Calculated properties

[SevenNet-l3i5+D3(BJ) (machine-learned potential)] Ag1 Al1 S4 Zn2 [I-42m, tetragonal]: cell volume per atom = 20 Å3/atom
[DFT (r2SCAN)] Ba1 Nb1 O6 Sr1 Y1 [P222, orthorhombic]: cell volume per atom = 15 Å3/atom
[DFT (r2SCAN)] As3 Ni4 Sn1 [Imm2, orthorhombic]: cell volume per atom = 15 Å3/atom
[r²SCAN+rVV10] CsRhP2S7 [C2]: cell volume per atom = 25 Å3/atom
[rVV10] Cl6 F2 H1 La3 [Cm, monoclinic]: cell volume per atom = 24 Å3/atom
[SCAN] Al1 Cu1 Ni1 Ta1 [F-43m, cubic]: cell volume per atom = 13 Å3/atom
[DFT (r2SCAN)] Au2 Ca1 Ga4 [Pnma, orthorhombic]: cell volume per atom = 19 Å3/atom
[r²SCAN+U] Fe2 Ni1 O6 Si1 [Cmcm, orthorhombic]: cell volume per atom = 10 Å3/atom
[DFT (r2SCAN)] Ba1 Pt4 Zn9 [I4/mcm, tetragonal]: cell volume per atom = 16 Å3/atom
[CHGNet 0.3.0 (machine-learned potential)] Cu2 Ge1 O4 [Fddd, orthorhombic], (110) biaxial strain, ε = -1%: cell volume per atom = 11 Å3/atom
[r²SCAN+rVV10] Gd1 K1 Se1 Te1 [R3m, rhombohedral]: cell volume per atom = 32 Å3/atom
[r²SCAN+U] Fe1 O24 P6 Sb2 V3 [P1, triclinic]: cell volume per atom = 13 Å3/atom
[DFT (r2SCAN)] Ag6 C1 V2 [P-3m1, trigonal]: cell volume per atom = 15 Å3/atom
[r²SCAN+rVV10] Cs3 I6 Lu1 [C2, monoclinic]: cell volume per atom = 57 Å3/atom
[PBEsol+SOC] PdAu2Zn2 [R-3m]: cell volume per atom = 15 Å3/atom
[DFT-PBEsol] C2 Ge2 Si3 [R3m, rhombohedral]: cell volume per atom = 15 Å3/atom
[DFT (r2SCAN)] Al2 Au2 C3 [R3m, rhombohedral], at a pressure of 4.5 GPa: cell volume per atom = 13 Å3/atom
[DFT (r2SCAN)] Ag3 O12 V4 [P1, triclinic]: cell volume per atom = 13 Å3/atom
[optB88-vdW] NiO [Fm-3m]: cell volume per atom = 9 Å3/atom [experiment: volume = 9.12 Å³/atom (diffraction)]
[PET-MAD-S 1.6+D3(BJ) (machine-learned potential)] N6 Zn1 [P2_1/c, monoclinic]: cell volume per atom = 14 Å3/atom
[DFT (r2SCAN)] Ni1 Pd5 [P4/mmm, tetragonal]: cell volume per atom = 14 Å3/atom
[DFT (r2SCAN)] Ca1 P2 Pd4 Si2 Y1 [P4mm, tetragonal], uniaxially strained by +1% along [110]: cell volume per atom = 17 Å3/atom
[DFT (r2SCAN)] Ba3 In1 Ir3 [Cmcm, orthorhombic]: cell volume per atom = 28 Å3/atom
[DFT (r2SCAN)] half-Heusler MnCoSb [F-43m]: cell volume per atom = 17 Å3/atom